DFT results

| compound | space group | system | functional | result | experiment |
|---|---|---|---|---|---|
| intermetallic Ta2NbRu | P4/mmm | -2.25% isotropic strain within the (100) plane | rev-vdW-DF2 | density of states within about 0.2 eV of the Fermi level 0.523 states/eV per atom; mean Fermi velocity 5.471 10⁵ m/s; energy relative to the unstrained cell 18.86 meV/atom; mean in-plane stress, positive in tension -8.442 GPa | - |
| potassium cadmium palladium chloride (KCdPdCl6) | C2 | - | r2SCAN+rVV10 | energy of formation -1.3 eV/atom | - |
| nickel germanide (Ni2Ge) | P4/nmm | - | r2SCAN meta-GGA | energy of formation -0.3 eV/atom | Ni2Ge (Pnma): formation enthalpy -110.1 kJ/mol |
| intermetallic Y3HgCd3Ga2 | P-62m | - | r2SCAN meta-GGA | electrons per atom (filled shells, Y 4d) 2.3; band centre from the Fermi level (filled shells, Y 4d) -1.80 eV; electrons per atom (filled shells, Hg 5d) 9.9; band centre from the Fermi level (filled shells, Hg 5d) -7.78 eV; electrons per atom (filled shells, Cd 4d) 9.9; band centre from the Fermi level (filled shells, Cd 4d) -9.08 eV | - |
| F-43m GaAs(110) on F-43m BeTe(110) | - | - | r2SCAN+rVV10 | work of separation 1.41 J/m²; shortest distance across 2.22 Å; interface dipole 0.103 eV | - |
| platinum germanide (Pt5Ge) | P-1 | - | r2SCAN meta-GGA | electrons per atom (filled shells, Pt 5d) 9.0; band centre from the Fermi level (filled shells, Pt 5d) -3.34 eV; electrons per atom (filled shells, Ge 4s) 1.4; band centre from the Fermi level (filled shells, Ge 4s) -9.74 eV; electrons per atom (filled shells, Ge 4p) 2.7; band centre from the Fermi level (filled shells, Ge 4p) -5.29 eV | - |
| K2GeF6 | P-3m1 | - | r2SCAN meta-GGA | volume 14 Å³/atom | volume 14.13 Å³/atom (diffraction) |
| intermetallic Cu8ZnAl2 | P-1 | - | r2SCAN meta-GGA | quadrupole coupling size (Al) 0.760 MHz; highest NQR line (Al) 0.208 MHz | - |
| intermetallic MnRh2Al4 | P4/mmm | - | MACE-MPA-0 (machine-learned potential) | bulk modulus 143 GPa | - |
| C15 Mo2Zr | - | - | r2SCAN+rVV10 | cohesive energy 6.12 eV per atom | - |
| potassium magnesium nickel chloride (KMgNiCl6) | C2 | - | r2SCAN+U+rVV10 shifted to the HSE06 gap | calculated onset above band gap 0.01 eV; onset of direct absorption at 10 per μm 1.72 eV; efficiency of an ideal solar cell 0.5 μm thick by direct absorption 30.2 % | - |
| potassium silver yttrium chloride (KAg2YCl6) | R-3 | keeping the KAg2BiCl6 lattice | HSE06 hybrid DFT | calculated band gap 4.7 eV | - |
| tin sulfide (SnS) | Cmcm | - | r2SCAN+rVV10 | field gradient Vzz (Sn) -18.6 ×10²¹ V/m²; field gradient's asymmetry (Sn) 0.77; field gradient Vzz (S) -1.72 ×10²¹ V/m²; field gradient's asymmetry (S) 0.73; quadrupole coupling size (S) 2.88 MHz; highest NQR line (S) 1.56 MHz | - |
| intermetallic La4RhIn3 | P4/mmm | - | r2SCAN meta-GGA | mean Bader basin volume (La) 24.8 Å³; mean Bader basin volume (Rh) 26.5 Å³; mean Bader basin volume (In) 34.7 Å³ | - |
| FeTeSe | Pmn2_1 | - | PET-OMat-S (machine-learned potential) | volume 19 Å³/atom | - |
| lead titanium oxide (PbTiO3) | C2/c | antisite Ti on the Pb sublattice (TiPb) | r2SCAN with HSE06 band edges | zero phonon line (hole capture at charge +1) 2.99 eV; relaxation energy (hole capture at charge +1) 0.93 eV; mean phonon energy (hole capture at charge +1) 73 meV; lower bound on the Huang Rhys factor (hole capture at charge +1) 12.7; classical barrier to nonradiative capture (hole capture at charge +1) 1.14 eV; emission peak if radiative (hole capture at charge +1) 2.06 eV | - |